DFT results

Task: estimate the r2SCAN+rVV10 result for the (01-18) surface of Ba3Si4H2 (space group R-3m).
Answer: surface energy 0.53 J/m²

Q: What does r²SCAN give for C11b Ti2Pd?
A: The lowest optical phonon at the zone centre (negative if imaginary) is 152.4 cm⁻¹, the resistivity from phonons at 300 K (in the basal plane) is 13.81 μΩ cm, the resistivity from phonons at 300 K (along c) is 19.98 μΩ cm, the electron-phonon coupling constant λ is 0.296 and the electrons' mean free path at 300 K is 7.847 nm.

Q: What does PBE+U linear response, mean field give for CoF3 (space group No. 15) (transition: Néel)?
A: The mean-field Néel temperature by linear response is 520 K.

Task: estimate the r²SCAN result for ScAu2Zn (space group No. 225).
Answer: formation energy -0.64 eV per atom

Task: estimate the LDA result for ordered Sc0.5Al0.5YN2 (space group No. 65).
Answer: lowest optical phonon at the zone centre (negative if imaginary) -223.6 cm⁻¹

Task: estimate the r²SCAN result for Li3Eu4As3F2 (space group No. 160).
Answer: density 5.92 g/cm³, energy above competing phases 54 meV/atom, cohesive energy 3.87 eV/atom and states at Fermi level 0.40 per eV per atom

Task: estimate the MACE-MPA-0 (machine-learned potential) result for fluorite-type AuGa2 (2.5 GPa).
Answer: volume 19.3 Å³ per atom
When AuGa2 (Fm-3m) at ambient pressure is measured, the volume is 18.57 Å³/atom (diffraction).

Q: What does a learned potential, Reuss's bound at 300 K, on a structure that the potential relaxed and DFT didn't give for GdNi4B4 (space group No. 86)?
A: The Reuss bulk modulus at 300 K by a learned potential is 186.8 GPa.

Task: estimate the PBE result for TlSbS2 (space group No. 15).
Answer: electron mass in the lightest direction 0.592 mₑ, electron mass in the heaviest direction 0.971 mₑ, density-of-states mass of the electrons 2.538 mₑ, electrons' distance to the next band at their edge 0.13 eV, hole mass in the lightest direction 0.453 mₑ and hole mass in the heaviest direction 1.068 mₑ

Q: What does HSE06 give for TlHg3O2F3 (space group No. 36)?
A: The calculated least direct gap is 3.14 eV.

Task: estimate the r2SCANh result for MgSiN2 (space group Pmc21).
Answer: calculated band gap 4.71 eV
Experiment gives MgSiN2 (wurtzite-type superstructure, orthorhombic, Pna21) a band gap of 5.6 eV (powder, X-ray absorption and emission spectroscopy).

Task: estimate the r²SCAN result for Hg6Nb6O19Se2 (space group I41/amd).
Answer: formation energy -1.98 eV per atom

Q: What does r²SCAN give for NiPS (space group P213)?
A: The width of the hyperbolic range of photon energy is 0.00 eV, the chroma C* is 5, the lightness L* is 72, the redness a* is -1, the yellowness b* is -5 and the least plasma energy over polarisations is 2.83 eV.

Task: estimate the LDA (VWN) result for 2H-SnS2 (space group No. 164) (-1.5% (0001) biaxial strain).
Answer: calculated smallest direct gap 1.700 eV
Experimentally, unstrained SnS2 (P-3m1) has a smallest direct gap of 2.88 eV (optical measurement).

Task: estimate the LAK result for SrCa2NSb (space group No. 123).
Answer: formation energy -1.08 eV per atom

Q: What does r2SCAN+rVV10 give for Rb2S3 (space group No. 36)?
A: The bulk modulus is 19 GPa.